Within DFT (PBEsol), Ag2K6IBr3 [C2] is found to have a calculated direct band gap of 2.059 eV.
Within DFT (r2SCAN), thortveitite (Sc2Si2O7) [C2/m] (at 10 GPa) is found to have a calculated direct band gap of 5.434 eV.
TlLuTe2 [P63/mmc] (on the lattice of CsLuTe2) was studied in DFT (PBEsol), where its calculated direct band gap equals 1.991 eV.
Within DFT (PBEsol), Ag2S3 [Fdd2] is found to have a calculated direct band gap of 0.885 eV.
Within r²SCAN0, Sn4Mg3GeO8 [Pm] (at p = 4.5 GPa) is found to have a calculated direct band gap of 1.873 eV.
Within PBEsol+D3(BJ), K2HOCl [P21/m] (+1% uniaxial strain along [001]) is found to have a calculated direct band gap of 3.787 eV.
Within N12-SX, Mg2Nb2O7 [C2/m] is found to have a calculated direct band gap of 5.426 eV.
Within vdW-DF, C4H5N3Se [P-1] (at 3 GPa) is found to have a calculated direct band gap of 3.168 eV.
Within DFT-LDA, CsHS2O7 [P-1] is found to have a calculated direct band gap of 5.334 eV.
Within hybrid DFT (HSE06), LiZnAs (lithium zinc arsenide) [F-43m] (in the unit cell of LiZnP) is found to have a calculated direct band gap of 2.231 eV. Experiment gives unstrained LiZnAs (F-43m) a band gap of 1.51 eV (300 K, optical absorption edge).
Within r²SCAN+D3(BJ)-ATM+SOC, InAgP2Se5S [P1] is found to have a calculated direct band gap of 1.319 eV.
Within r²SCAN+SOC, FrK2AgAu2Sb2 [C2/m] is found to have a calculated direct band gap of 0.996 eV.
Within hybrid DFT (HSE06), AlBN2 [Cm] (-1.5% biaxial strain in the (001) plane) is found to have a calculated direct band gap of 4.818 eV.
Within DFT-LDA, AgAlO2 [Pna21] (+1% biaxial strain in the (001) plane) is found to have a calculated direct band gap of 0.960 eV.
Within evGW0@r²SCAN, CdPb4S3Se2 [I4/mmm] (+2.4% strain along the [001] axis, no transverse cell relaxation) is found to have a calculated direct band gap of 1.187 eV.
SnPb2S3 [Immm] was studied in BLYP, where its calculated direct band gap equals 0.433 eV.
Within SG4, rock-salt lead telluride [Fm-3m] (+3.6% [111] uniaxial strain) is found to have a calculated direct band gap of 0.558 eV. In experiments on unstrained PbTe (rocksalt, Fm-3m), the smallest direct gap is 0.32 eV (300 K).
Within revPBE0, Mg3Pb4Se2Te5 [R3m] is found to have a calculated direct band gap of 2.092 eV.
scheelite-type CaMoO4 [I41/a] (+2% uniaxial strain along [001], other dimensions held) was studied in hybrid DFT (HSE06), where its calculated direct band gap equals 4.904 eV. Experimentally, unstrained CaMoO4 (tetragonal scheelite, I41/a) has a band gap of 4.5 eV (single crystal, optical absorption).
Within LDA+U, Ag2TeI6 [R-3] is found to have a calculated direct band gap of 1.437 eV.
A (100)-oriented film of Tl2HSBr (around 12 Å in thickness, indices relative to the ordered structure's axes, outermost Tl exchanged for Cs) was studied in hybrid DFT (HSE06), where its calculated direct band gap equals 2.889 eV.
C7H8Cl2O4 [C2] (at p = 8 GPa) was studied in rev-vdW-DF2, where its calculated direct band gap equals 3.386 eV.
Within evGW0@PBEsol, BiAuRbCs [Ama2] is found to have a calculated direct band gap of 1.540 eV.
LaHI2 [P63/mmc] was studied in r²SCAN-L, where its calculated direct band gap equals 3.155 eV.